DFT results

| Compound | Symmetry | System | observed | Method | Remark | Result |
|---|---|---|---|---|---|---|
| LiAlSn$_{2}$S$_{4}$ | P2$_{1}$ | - | - | HSE06+D3 | - | magnetization M 0.00 μB/atom |
| Cu2SrSe2 | P-3m1 | - | - | WC | - | volume per atom 20.3 Å^3/atom |
| tungsten diboride | R$\bar{3}$m | - | - | MACE-MPA-0 (machine-learned potential) | - | lowest zone-centre optic mode frequency (negative when imaginary) 110.9 1/cm |
| La3FeInS7 | P63 | - | - | DFT-r2SCAN | - | u$_{rms}$ of La along c at 298 K 0.108 Å; root mean square atomic displacement (La, ⊥ c, 298 K) 0.097 Å; u$_{rms}$ of Fe along c at 298 K 0.108 Å; root mean square atomic displacement (Fe, ⊥ c, 298 K) 0.118 Å; u$_{rms}$ of In along c at 298 K 0.086 Å; root mean square atomic displacement (In, ⊥ c, 298 K) 0.113 Å |
| K(NH$_{3}$)$_{2}$I | C2/c | - | - | r²SCAN+rVV10 | - | hull distance 6 meV/atom; E$_{coh}$ 3.22 eV/atom; ρ 2.37 g/cm³; formation energy per atom including spin-orbit coupling -0.622 eV/atom |
| Rb$_{2}$BaCr$_{3}$F$_{12}$ | R$\bar{3}$m | - | - | DFT-HSE06 | - | calculated band gap in one spin channel 9.10 eV |
| monoclinic Cu$_{2}$SiS$_{3}$ | Cc | - | - | DFT-r2SCAN | - | electron polaron coupling constant α 0.361; electron polaron binding energy 17 meV; polaron mass for electrons 0.73 m_0; α$_{h}$ 0.384; stabilisation energy of the hole polaron 18 meV; mean longitudinal optical phonon energy 47 meV |
| KLiZnS2 | I-4m2 | - | - | derived from HSE06, and from the study of self-trapping (r²SCAN, with the carrier's self-interaction removed) | - | calculated band-gap energy reduced by the depth of the small hole polaron level 3.04 eV |
| Cd8S2Te5Se | P1 | - | - | Stillinger-Weber (force field) | - | bulk modulus K 48 GPa |
| Sr$_{3}$InRhO$_{6}$ | R$\bar{3}$c | - | - | DFT-r2SCAN | - | pressure derivative of the band gap 35.7 meV/GPa; calculated slope of E$_{g}$ versus the natural logarithm of volume -4.30 eV; calculated volume deformation potential of the minimum direct band gap -4.57 eV; incompressibility K 120 GPa |
| L12 TiCo$_{3}$ | Pm$\bar{3}$m | Sn$_{\mathrm{Co}}$ defect, 1 out of 24 | - | DFT-PBEsol | doubtful | M$_{tot}$ per cell 7.265 μB |
| Hg$_{2}$TeI | Ima2 | - | - | r²SCAN+rVV10 | - | V$_{zz}$ at the I nucleus 14.0 ×10²¹ V/m²; electric field gradient asymmetry η at the iodine nucleus 0.99; magnitude of C$_{Q}$(I) 233 MHz; maximum iodine nuclear quadrupole resonance (NQR) frequency 61.8 MHz |
| TlPdTc$_{2}$O$_{8}$ | P$\bar{1}$ | - | - | DFT-HSE06 | - | calculated minimum direct energy gap 1.36 eV |
| NbCrP | P-62m | - | - | DFT-r2SCAN | - | magnetization M 0.00 μB/atom |
| AgFe$_{2}$Mo$_{3}$O$_{12}$ | P$\bar{1}$ | - | ordered moment = 4.62 μB (triclinic, alpha-NaFe2(MoO4)3 type, for Fe, 5 K, neutron powder diffraction) | DFT-HSE06 | - | max abs(m) in Fe atomic spheres 4.05 μB |
| cadmium carbodiimide | R$\bar{3}$m | - | - | DFT-r2SCAN | - | per-axis u$_{rms}$ of C at T = 0 K 5.8 pm; per-axis u$_{rms}$ of C at T = 300 K 9.7 pm; per-axis u$_{rms}$ of N at T = 0 K 6.4 pm; per-axis u$_{rms}$ of N at T = 300 K 11.0 pm; per-axis u$_{rms}$ of Cd at T = 0 K 4.0 pm; per-axis u$_{rms}$ of Cd at T = 300 K 10.0 pm |
| Sr$_{3}$Pt$_{2}$Ga$_{4}$ | C2/m | - | - | DFT-r2SCAN | - | electronic density of states at the Fermi level N(E$_{F}$) 0.60 per eV per atom |
| LaMg$_{8}$Ag$_{4}$ | I4/mmm | - | - | DFT-r2SCAN | - | electronic density of states at the Fermi level N(E$_{F}$) 0.54 per eV per atom |
| C$_{15}$H$_{20}$N$_{2}$O | Cc | - | - | r²SCAN+rVV10 | - | volume per atom 8.4 Å^3/atom |
| Pd$_{3}$Be | Cmcm | - | - | DFT-r2SCAN | - | resistivity × MFP, worst axis 15.2 ×10⁻¹⁶ Ω m² |
| Ti$_{2}$Ta$_{3}$Ru | P6$_{3}$/mmc | - | - | DFT-r2SCAN | - | spectral position of the reflectivity minimum 400 nm; reflectance at the dip 48 % |
| Ti$_{4}$MnRu$_{5}$ | P4/mmm | - | - | DFT-r2SCAN | - | magnetization M 0.00 μB/atom |
| Li$_{6}$H$_{5}$F | C2/m | - | - | DFT-r2SCAN | - | effective electron mass m*$_{e}$ (∥ [10$\bar{1}$]) 0.29 m_0; effective electron mass m*$_{e}$ (∥ [101]) 0.82 m_0; electron m* (∥ b) 1.2 m_0 |
| Rh4Zn2GaSn | P4/mmm | - | - | DFT-r2SCAN | - | elastic tensor component C$_{11}$ 325 GPa; elastic tensor component C$_{12}$ 123 GPa; elastic tensor component C$_{13}$ 149 GPa; elastic tensor component C$_{33}$ 305 GPa; elastic tensor component C$_{44}$ 100 GPa; elastic tensor component C$_{66}$ 76.6 GPa |
| rutile hafnium dioxide | - | - | HfO2 (phase not stated): density = 10.108 g/cm³ (X-ray diffraction), cohesive energy = 7.815 eV per atom (heats of formation) | DFT-r2SCAN | - | ρ 9.27 g/cm³; decomposition energy (negative if stable) 41 meV/atom; E$_{coh}$ 7.78 eV/atom |
| CdZn3S3Te | Cm | +3% uniaxial strain along [100], other dimensions held | - | PET-OMAD-S (machine-learned potential) | - | strain energy per atom 6.412 meV/atom; uniaxial stress σ (positive in tension) 2.960 GPa |
| VNi$_{6}$Sn | P4/mmm | - | - | BEEF-vdW | - | density of states N(E) averaged over approximately E$_{F}$ ± 0.2 eV 0.779 states/eV per atom |
| SrAgScTe$_{3}$ | Pnma | - | - | r²SCAN+rVV10 | - | electron m* (∥ b) 0.38 m_0; electron mass parallel to the a-axis 1.3 m_0; electron effective mass along c 5.0 m_0 |
| AlIrF$_{6}$ | R$\bar{3}$ | - | - | DFT-r2SCAN | - | hull distance 38 meV/atom; E$_{coh}$ 4.66 eV/atom; ρ 6.12 g/cm³; formation energy per atom including spin-orbit coupling -2.681 eV/atom |
| V3Ga | Fm-3m | - | V3Ga (Pm-3n): density = 6.64 g/cm³ (x-ray lattice parameters) | DFT-r2SCAN | - | hull distance 0.0 meV/atom; E$_{coh}$ 4.49 eV/atom; ρ 6.62 g/cm³ |
| Lu$_{2}$ZrO$_{5}$ | Cmcm | Hf$_{\mathrm{Lu}}$ defect | - | r²SCAN with HSE06 band edges | - | zero-phonon energy for hole capture at a centre of charge 0 5.10 eV; Franck-Condon shift d$_{FC}$ for capture of a hole by a center of charge 0 0.97 eV; avg. phonon energy (h⁺ capture at q = 0) 74 meV; lower bound on the electron–phonon coupling strength (Huang–Rhys S) for hole capture at defect charge 0 13.1; classical NMP hole-capture barrier (initial charge state 0) 4.38 eV; peak emission energy E$_{em}$ for hole capture at charge 0 (if radiative) 4.13 eV |
| Hg3In4Cl4 | Amm2 | - | - | r²SCAN+rVV10 | - | energy separation between the two highest valence bands 0.04 eV |